Calculated properties

Compound  Space group  lab value  Functional  Result
Ca2Pt3AgSi4  P-4m2  -  r2SCAN meta-GGA  shear modulus 45.1 GPa; Young's modulus 121 GPa; Poisson ratio 0.34; density 8.29 g/cm³; hydrostatic bulk modulus 127 GPa; universal anisotropy index 0.43
Ca3GeN3  R-3, No. 148  -  r2SCAN meta-GGA  shear modulus 56.3 GPa; Young's modulus 137 GPa; Poisson ratio 0.22; density 3.45 g/cm³; hydrostatic bulk modulus 81.9 GPa; universal anisotropy index 0.10
TaNbCu2Al2  Amm2, No. 38  -  r2SCAN meta-GGA  shear modulus 108 GPa; Young's modulus 270 GPa
β-BiFeO3  Pnma  BiFeO3 (R3c): density = 8.38 g/cm³ (bulk), bulk modulus = 100 GPa (powder, synchrotron XRD in a diamond anvil cell at room temperature)  r2SCAN+U  shear modulus 75.9 GPa; Young's modulus 200 GPa; Poisson ratio 0.32; density 8.64 g/cm³; hydrostatic bulk modulus 181 GPa; universal anisotropy index 0.15
YRhPdGe2  P4/nmm, No. 129  -  r2SCAN meta-GGA  shear modulus 41.5 GPa; Young's modulus 113 GPa; Poisson ratio 0.36; density 8.24 g/cm³; hydrostatic bulk modulus 139 GPa; universal anisotropy index 0.48
Ta8WOsSb2  P-4m2, No. 115  -  r2SCAN+rVV10  shear modulus 103 GPa; Young's modulus 268 GPa
SrSbO3  P21/c, No. 14  -  r2SCAN meta-GGA  shear modulus 59.2 GPa; Young's modulus 155 GPa; Poisson ratio 0.31; density 5.97 g/cm³; hydrostatic bulk modulus 139 GPa; universal anisotropy index 0.16
CrSiF6  P-1, No. 2  -  r2SCAN+U  shear modulus 24.7 GPa; Young's modulus 58.2 GPa; Poisson ratio 0.18; density 3.43 g/cm³; hydrostatic bulk modulus 26.3 GPa; universal anisotropy index 5.8
HoAu2  I4/mmm, No. 139  -  r2SCAN meta-GGA  shear modulus 42.9 GPa; Young's modulus 114 GPa; Poisson ratio 0.33; density 15.1 g/cm³; hydrostatic bulk modulus 112 GPa; universal anisotropy index 0.86
Cs2TaSBr5  I4mm, No. 107  -  r2SCAN+rVV10  shear modulus 8.4 GPa; Young's modulus 21.4 GPa; Poisson ratio 0.27; density 4.88 g/cm³; hydrostatic bulk modulus 15.6 GPa; universal anisotropy index 0.71
Rb2CuOsO6  I4/mmm  -  r2SCAN+U  shear modulus 41 GPa
Y3Mn2Ni7  R-3m, No. 166  -  r2SCAN meta-GGA  shear modulus 56.3 GPa; Young's modulus 147 GPa; Poisson ratio 0.30; density 7.31 g/cm³; hydrostatic bulk modulus 125 GPa; universal anisotropy index 0.25